Simulation summary

## TaW2Mo (Pmmm)
DFT-r2SCAN results
average Bader volume of Ta: 14.3 Å^3
average Bader volume of W: 17.3 Å^3
average Bader volume of Mo: 16.0 Å^3

## Ba$_2$LaV$_3$O$_{11}$ (P2$_1$/c, No. 14)
DFT-r2SCAN results
nearest-neighbour bond length d(V–O): 1.67 Å
nearest-neighbour bond length d(La–O): 2.39 Å
nearest-neighbour bond length d(Ba–O): 2.72 Å

## P3121 IrGe4(0001) on Pm-3m SrHg(111)
r2SCAN+rVV10 results
W$_{sep}$: 1.83 J m-2
shortest nearest-neighbour distance across the interface: 2.72 Å
interfacial contact potential: 1.51 eV

## Y$_2$RhIrGa$_4$ (Amm2, No. 38)
DFT-r2SCAN results
resistivity–mean free path product along the worst axis: 15.4 ×10⁻¹⁶ Ω m²

## C18H6F6N2O4 (P21/c), S on F's site, site 4e at 0.33 0.02 0.72
DFT-HSE06 results
(0/−) thermodynamic transition level above the valence band edge: 1.96 eV
(0/−) thermodynamic transition level below the conduction band edge: 1.44 eV

## Ag5IO6 (R-3c)
vdW-DF3-opt2 results
computed bandgap energy: 0.1 eV
expt.: band gap 1.4 eV (optical)

## Rb2KOBr (P4/mmm)
r2SCAN+rVV10 results
electron DOS effective mass: 0.37 m0
N$_C$ (300 K): 5.7e+18 cm⁻³
gap to the next-higher conduction band: 1.37 eV
effective mass of holes: 1.4 m0
hole density-of-states effective mass: 4.1 m0
valence band effective density of states N$_v$ at 300 K: 2.1e+20 cm⁻³

## Cs$_2$SrMnBr$_6$ (10-10) (P-3m1, No. 164), slab thickness = 6.7 Å
DFT-r2SCAN results
net spin moment: 0.5 μB per atom

## Zr$_2$CdZn$_6$ (P6/mmm, No. 191)
PET-OMAD-S (machine-learned potential) results
lowest zone-centre optic mode frequency (negative when imaginary): 77.20 cm-1

## ordered Zr$_{0.25}$Ti$_{0.75}$ (Cmcm, No. 63)
DFT-r2SCAN results
bulk modulus: 108 GPa

## LiCdGaTe$_3$ (Cm, No. 8)
MACE-MPA-0 (machine-learned potential) results
lowest zone-centre optic mode frequency (negative when imaginary): 37.52 cm-1

## Y$_4$Bi$_2$AsTe (P2/m, No. 10)
r2SCAN+rVV10 results
CIELAB lightness L*: 66
redness (a*): 3
b*: -3
C* (CIELAB color): 4

## SrGa$_2$Al$_6$ (P4/mmm, No. 123)
DFT-r2SCAN results
shear modulus μ: 32.8 GPa
modulus of elasticity: 85.1 GPa
Poisson ratio: 0.30
theoretical density: 3.82 g cm⁻³
bulk modulus: 70.1 GPa
elastic anisotropy index Aᵁ: 0.25

## LaAl$_{12}$O$_{19}$ (P6$_3$mc, No. 186)
DFT-r2SCAN results
formation energy: -3.3 eV atom⁻¹

## Ni$_3$Ga$_2$ (R-3m, No. 166)
DFT-r2SCAN results
3d-projected local density of states at the Fermi level per eV per nickel atom: 0.42
4s-projected local density of states at the Fermi level per eV per gallium atom: 0.039
4p-projected local density of states at the Fermi level per eV per gallium atom: 0.17

## GdBi (Fm-3m)
r2SCAN+rVV10 results
modulus of the Gd atomic spin moment with SO coupling: 7.08 μ_B

## InCo$_4$NiSe$_8$ (F-43m, No. 216)
PET-OMat-S (machine-learned potential) results
cell volume per atom: 19 Å^3/atom

## La$_2$AgS$_4$ (P2$_1$/c, No. 14), T = 300 K
DFT-r2SCAN results
κ$_L$,a: 0.61 W m⁻¹ K⁻¹
LTC along the b-axis: 0.61 W m⁻¹ K⁻¹
κ$_L$,c: 0.66 W m⁻¹ K⁻¹

## ZrTc2 (P63/mmc)
DFT-r2SCAN results
ρ$_a$(300 K): 94 μΩ·cm
electrical resistivity along the c axis at 300 K: 81 μΩ·cm

## TiIrP (P2$_1$/m, No. 11)
DFT-r2SCAN results
average Bader volume of Ti: 9.5 Å^3
average Bader volume of Ir: 17.7 Å^3
average Bader volume of P: 14.6 Å^3

## In$_2$AlCrSe$_6$ (C2/c, No. 15)
r2SCAN shifted to the HSE06 gap results
static refractive index n(0): 2.96
high-frequency relative permittivity: 8.77
n(589 nm): 3.41
long-wavelength Δn: 0.122
birefringence at 589 nm: 0.466
direct optical absorption onset E$_{onset}$ at 1 μm⁻¹: 1.55 eV

## LiAlTe$_2$ (lithium aluminum telluride) (I-42d, No. 122), Si$_{\mathrm{Al}}$ defect
r2SCAN+rVV10 with HSE06 band edges results
(+/0) thermodynamic transition level above the valence band edge: 1.88 eV
(+/0) thermodynamic transition level below the conduction band edge: 1.20 eV
(0/−) thermodynamic transition level above the valence band edge: 2.09 eV
(0/−) thermodynamic transition level below the conduction band edge: 0.99 eV

## Bi2Ge3O9 (P63/m)
DFT-HSE06 results
computed maximum bandgap in the neighbourhood of the Fermi energy: 4.482 eV
computed occupied-unoccupied gap: 4.482 eV

## ordered Ga$_{0.5}$Al$_{0.5}$Sb (P2$_1$/m, No. 11)
DFT-PBEsol results
bulk modulus: 50 GPa